Computed values

| Crystal | Space group | System | Functional | Remark | Result | experimental value |
|---|---|---|---|---|---|---|
| NaLuS2 | R-3m | - | r²SCAN | - | Na-site Vzz -0.20 ×10²¹ V/m²; ηQ(Na) 0.00; magnitude of the Na quadrupole coupling constant 0.513 MHz; Na NQR frequency ν_NQR (highest line) 0.256 MHz; Lu-site Vzz 2.57 ×10²¹ V/m²; ηQ(Lu) 0.00 | - |
| Ba-Zn compound Ba₃Zn₁₁ | Immm | - | r²SCAN | - | smallest zinc–zinc separation d_min 2.51 angstrom; minimum barium–zinc bond distance d_min 3.36 angstrom | - |
| wurtzite-stannite MgCu₂SiS₄ | - | (001) plane strained biaxially by +0.5% | r²SCAN | - | frequency of the lowest Γ-point optical mode (negative values denote imaginary frequencies) 61.46 cm⁻¹; direction-averaged optical dielectric constant 6.005; mean long-wavelength refractive index 2.450 | - |
| cadmium indium tin arsenide (CdIn₂SnAs₄) | I4̄2m | - | r2SCAN+rVV10 | - | mass per unit volume 5.63 g/cm^3; signed distance to the hull of all other phases (positive above) 1 meV/atom; atomization energy per atom 3.06 eV/atom; electronic density of states at the Fermi level N(EF) 0.00 per eV per atom | - |
| Sr₇Zr(BO₃)₆ | R3̄ | dysprosium replacing strontium (Dy_Sr), 3a site at (0, 0, 0) | r2SCAN with HSE06 band edges | further charges may be stable; 4f levels left out | (+/0) thermodynamic transition level above the valence band edge 4.43 eV; (+/0) thermodynamic transition level below the conduction band edge 1.43 eV | - |
| K2IBr3 | C2/m | - | PBEsol | doubtful | directional harmonic mean hole mass ⟨1/mh*⟩⁻¹ 2.512 m₀ | - |
| La-Ru-In compound La₃RuIn | P6₃/mmc | - | r²SCAN | - | V/N 30 Å³ per atom | - |
| lithium copper fluoride (Li₃CuF₆) | R3̄ | - | r2SCAN+U+rVV10 | - | rigidity modulus 29 GPa; elastic modulus 75 GPa | - |
| reidite (ZrSiO₄) | I4₁/a | chlorine replacing oxygen (Cl_O), in the growth limit that most favours this defect | r2SCAN with HSE06 band edges | further charges may be stable | energy of defect formation with the Fermi level at the gap centre 1.70 eV | - |
| cinnabar-type HgSe | - | temperature: 600, bands: hse06, carriers: electrons, doping: 19 | AMSET without the carriers' screening of phonons (r2SCAN's bands fitted to HSE06's, with spin-orbit coupling) | - | μn at 600 K from AMSET 25 cm2/V·s; AMSET-calculated n-type mobility at 600 K along the axis with the second-highest mobility 20 cm2/V·s; fraction of electron scattering due to polar phonons in the pure crystal at 600 K 98 %; 1/τ_POP (electrons, pure crystal, 600 K) 177.1 per ps; electron drift mobility μ computed using AMSET at a carrier density of 10¹⁹ cm⁻³ and 600 K 25 cm2/V·s; σ (AMSET, ne = 10¹⁹ cm⁻³, T = 600 K) 40 S/cm | - |
| KLiSeO₃·2H₂O | P1 | - | HSE06 | - | computed bandgap energy 6.1 eV | - |
| Ag-Au-In compound AgAu₅In₂ | Pmm2 | - | MACE-MPA-0 (machine-learned potential) | - | heat of formation -0.1 eV/atom | - |
| BiNiIO6 | P-31c | at 600 K | r²SCAN | - | κL along a 2.7 W/m·K; κ_lat (b axis) 2.7 W/m·K; κL,c 2.3 W/m·K | - |
| molybdenum tungsten nitride (Mo₇WN₈) | C2/m | - | PET-OMat-S (machine-learned potential) | - | transverse acoustic velocity vT in polycrystalline form 4.506 km s⁻¹; ΘD (elastic) 689.9 K | - |
| CaNb2Ru3 | P4/mmm | - | r²SCAN | - | K0 142 GPa | - |
| cubic ScPtSb(110) with a hexagonal Ho(101̄1) overlayer | - | - | r2SCAN+rVV10 | this method failed a lab check: work of separation | work per unit area to separate the interface into two free surfaces 2.49 J/m² | - |
| manganese titanium nitride (Mn₂Ti₃N₅) | P4/mmm | - | r²SCAN | - | largest local moment 3.38 μB; spontaneous magnetization 0.00 T; absolute value of the spin polarization at EF 0.00 %; magnetic energy difference ΔE = E_other − EFM (lowest-energy other order) -46 meV per magnetic atom | - |
| Cd₂SeS | P3m1 | - | r2SCAN+rVV10 and r2SCAN | signs depend on the cell's orientation | piezo coefficient d15 14.5 pC/N; piezo coefficient d22 -1.7 pC/N; piezo coefficient d31 4.9 pC/N; piezo coefficient d33 -9.5 pC/N | - |
| Zn-Ga-Al compound Zn₄Ga₂Al | R3̄m | - | r²SCAN | - | DOS at EF 0.29 per eV per atom | - |
| Au-Al compound Au₂Al | Pnma | - | r²SCAN | - | Al-site Vzz 1.05 ×10²¹ V/m²; ηQ(Al) 0.01; magnitude of the Al quadrupole coupling constant 3.71 MHz; Al NQR frequency ν_NQR (highest line) 1.11 MHz | - |
| CsCuCrF6 | Imma | - | HSE06 | - | largest sphere-integrated Cr moment magnitude 2.41 μB; largest sphere-integrated Cu moment magnitude 0.84 μB | - |
| CsK₂Ho(PO₄)₂ | P3̄m1 | electron carriers | r2SCAN+SOC | - | Seebeck coefficient α for a doping density of 1e+18/cm³ at 900 K -560 μV K⁻¹; Seebeck coefficient α for a doping density of 1e+19/cm³ at 900 K -364 μV K⁻¹; Seebeck coefficient α for a doping density of 1e+20/cm³ at 900 K -187 μV K⁻¹; Seebeck coefficient α for a doping density of 1e+21/cm³ at 900 K -74 μV K⁻¹ | - |
| Nb3Mo5 | Im-3m | - | r²SCAN | - | plasma frequency 7.55 eV; square root of the mean-square Fermi velocity 8.41 ×10⁵ m/s; λ × ρ0 7.73 ×10⁻¹⁶ Ω m² | - |
| NaNO2 | Imm2 | - | optB86b-vdW | - | computed minimum direct band gap 2.60 eV | optical gap 3.22 eV (77 K, optical absorption onset) |